Simulation summary

At the HSE06 level, Heusler FeCo2Ge in Fm-3m, No. 225 (+1.2% uniaxial strain along [110]) shows a total magnetic moment per atom of 1.50 μB/atom. In the lab, unstrained FeCo2Ge (full-Heusler, Fm-3m) shows a saturation moment per atom of 1.435 μB.
According to rMS-RPBEl, Ti3Co5Al2 in P4/mmm, No. 123 has a total magnetic moment per atom of 0.32 μB/atom.
At the r2SCAN level, SrCu2O3 in Cmmm, No. 65 shows a total magnetic moment per atom of 0.00 μB/atom.
At the r2SCAN level, InReO4 in I41md, No. 109 shows a total magnetic moment per atom of 0.00 μB/atom.
According to r2SCAN, Y6RhS4 in Cmcm, No. 63 has a total magnetic moment per atom of 0.04 μB/atom.
According to r2SCAN, MgMnCr4Se8 in F-43m, No. 216 has a total magnetic moment per atom of 1.21 μB/atom.
At the r²SCAN+U level, CsMo(AsO4)2 in P-1 shows a total magnetic moment per atom of 0.08 μB/atom.
According to r2SCAN, YbCdP2O7 in P-1, No. 2 has a total magnetic moment per atom of 0.01 μB/atom.
According to r2SCAN, Fe12GaSi3 in R-3m has a total magnetic moment per atom of 1.71 μB/atom.
At the revPBE level, Pt2B in P63/mmc, No. 194 shows a total magnetic moment per atom of 0.00 μB/atom.
According to r2SCAN, Y8PtAs3Se4 in R-3m, No. 166 has a total magnetic moment per atom of 0.04 μB/atom.
According to r2SCAN, BaPbCu2F8 in I422, No. 97 has a total magnetic moment per atom of 0.00 μB/atom.
At the r2SCAN level, ScRh2Al in Fm-3m shows a total magnetic moment per atom of 0.00 μB/atom.
According to r2SCAN, Lu2C in R-3m, No. 166 (remark: the magnetic order is undecided) has a total magnetic moment per atom of 0.06 μB/atom.
According to r2SCAN, tetragonal ZnV2O4 (+1% biaxial strain in the (100) plane) has a total magnetic moment per atom of 0.00 μB/atom.
According to r²SCAN+rVV10, HgPo (mercury polonide) in Pnnm, No. 58 has a total magnetic moment per atom of 0.00 μB/atom.
According to r2SCAN, CoNiPt14 in Amm2 has a total magnetic moment per atom of 0.49 μB/atom.
At the r²SCAN+rVV10 level, Na2SrPuBr8 in P2/m, No. 10 shows a total magnetic moment per atom of 0.00 μB/atom.
According to r2SCAN, ThFeRu2B2 in P-6m2, No. 187 has a total magnetic moment per atom of 0.03 μB/atom.
At the BLYP level, tetragonal uranium disilicide (remark: in its own antiferromagnetic order) shows a total magnetic moment per atom of 0.00 μB/atom.
According to PBEsol, Fe4Ni5 in I4/mmm, No. 139 has a total magnetic moment per atom of 1.52 μB/atom.
According to r²SCAN+rVV10, Cs2SrEuSb2 in P-4m2, No. 115 has a total magnetic moment per atom of 0.00 μB/atom.
According to r²SCAN+rVV10, Hg3MnTe4 in P-43m, No. 215 has a total magnetic moment per atom of 0.00 μB/atom.
According to rVV10, Fe7Ru in Fm-3m, No. 225 has a total magnetic moment per atom of 2.07 μB/atom.